Computed values

tungsten germanide (WGe$_2$) (space group Pnma) by PBEsol with spin–orbit coupling → ħω_p,a 1.3 eV, Drude plasma frequency along b 1.8 eV, plasma energy along the c axis 1.5 eV
lanthanum osmium silicide (LaOsSi$_3$) (space group I4mm) by PBEsol with spin–orbit coupling → Drude plasma energy 3.9 eV, Fermi-surface rms of the electron group velocity 0.50 ×10⁶ m/s, N_↑(E$_F$) + N_↓(E$_F$) 0.42 per eV per atom, electron-phonon coupling strength 0.45, transport electron-phonon coupling constant 0.46, median phonon energy weighted by α_tr²F(ω)/ω 20 meV
ZrRhSi (space group Pnma) by r2SCAN → ħω_p,a 2.5 eV, Drude plasma frequency along b 3.2 eV, plasma energy along the c axis 3.4 eV
intermetallic La$_2$Pd$_2$Ag (space group P4/mbm) by r2SCAN → Drude plasma energy 3.5 eV, Fermi-surface rms of the electron group velocity 0.38 ×10⁶ m/s, logarithmic moment ω$_{ln}$ of the Eliashberg function 7.7 meV, λ-weighted rms phonon frequency √⟨ω²⟩ 9.3 meV, λ⟨(ħω)²⟩ 52 meV², phonon energy at which the cumulative electron-phonon coupling λ(ω) reaches half its total 7.9 meV
Cu3FeS4 (space group I-42m) by PBEsol → Drude plasma energy ħω_p in the majority-spin channel 3.0 eV, majority-spin DOS at E$_F$ 0.31 per eV per atom, majority-spin electron–phonon coupling constant λ 0.63, λ$_{tr}$ (majority spin) 0.64, plasma frequency of the minority-spin carriers 1.0 eV, N(E$_F$) for minority spin 0.13 per eV per atom
intermetallic Ca$_3$Ag$_2$Al$_7$ (space group R-3m) by r2SCAN → Drude plasma energy 4.8 eV, Fermi-surface rms of the electron group velocity 0.69 ×10⁶ m/s, N_↑(E$_F$) + N_↓(E$_F$) 0.37 per eV per atom, electron-phonon coupling strength 0.34, transport electron-phonon coupling constant 0.35, median phonon energy weighted by α_tr²F(ω)/ω 24 meV
SrPdIn (space group Pnma) by r2SCAN → Drude plasma energy 3.8 eV, Fermi-surface rms of the electron group velocity 0.55 ×10⁶ m/s, N_↑(E$_F$) + N_↓(E$_F$) 0.46 per eV per atom, electron-phonon coupling strength 0.30, transport electron-phonon coupling constant 0.31, median phonon energy weighted by α_tr²F(ω)/ω 10 meV
C40 NbSi$_2$ (space group P6$_2$22) by r2SCAN → ħω_p,a 3.1 eV, plasma energy along the c axis 4.0 eV; vs expt.: plasma energy = 2 eV (in the basal plane, optical), plasma energy = 2.3 eV (along c, optical)
intermetallic MgAu$_2$Ga (space group P6$_3$/mmc) by r2SCAN → ħω_p,a 7.4 eV, plasma energy along the c axis 4.3 eV
AuCu3-type Pt$_3$Y by r2SCAN → Drude plasma energy 5.0 eV, Fermi-surface rms of the electron group velocity 0.48 ×10⁶ m/s, logarithmic moment ω$_{ln}$ of the Eliashberg function 11 meV, λ-weighted rms phonon frequency √⟨ω²⟩ 13 meV, λ⟨(ħω)²⟩ 46 meV², phonon energy at which the cumulative electron-phonon coupling λ(ω) reaches half its total 12 meV
half-Heusler RuZrSb by PBEsol with spin–orbit coupling → Drude plasma energy 4.0 eV, Fermi-surface rms of the electron group velocity 0.30 ×10⁶ m/s, logarithmic moment ω$_{ln}$ of the Eliashberg function 15 meV, λ-weighted rms phonon frequency √⟨ω²⟩ 17 meV, λ⟨(ħω)²⟩ 240 meV², phonon energy at which the cumulative electron-phonon coupling λ(ω) reaches half its total 18 meV
MoSi2-type CuHf$_2$ by r2SCAN → Drude plasma energy 3.5 eV, Fermi-surface rms of the electron group velocity 0.43 ×10⁶ m/s, N_↑(E$_F$) + N_↓(E$_F$) 0.49 per eV per atom, electron-phonon coupling strength 0.32, transport electron-phonon coupling constant 0.35, median phonon energy weighted by α_tr²F(ω)/ω 12 meV
intermetallic HfCuSn (space group P6$_3$mc) by r2SCAN → ħω_p,a 2.3 eV, plasma energy along the c axis 4.6 eV
hafnium sulfide (Hf$_2$S) (space group P-3m1) by PBEsol with spin–orbit coupling → ħω_p,a 2.7 eV, plasma energy along the c axis 4.1 eV
face-centered cubic Li by r2SCAN → Drude plasma energy 6.9 eV, Fermi-surface rms of the electron group velocity 0.90 ×10⁶ m/s, N_↑(E$_F$) + N_↓(E$_F$) 0.47 per eV per atom, electron-phonon coupling strength 0.37, transport electron-phonon coupling constant 0.38, median phonon energy weighted by α_tr²F(ω)/ω 21 meV; vs expt.: Li (Im-3m): plasma energy = 6.4 eV (Drude fit to optical data); Li (phase not stated): electron–phonon coupling constant = 0.41 (empirical, from tunnelling, Tc and specific heat)
strontium palladium phosphide (Sr$_4$Pd$_5$P$_5$) (space group Cmcm) by PBEsol → ħω_p,a 4.2 eV, Drude plasma frequency along b 2.7 eV, plasma energy along the c axis 2.3 eV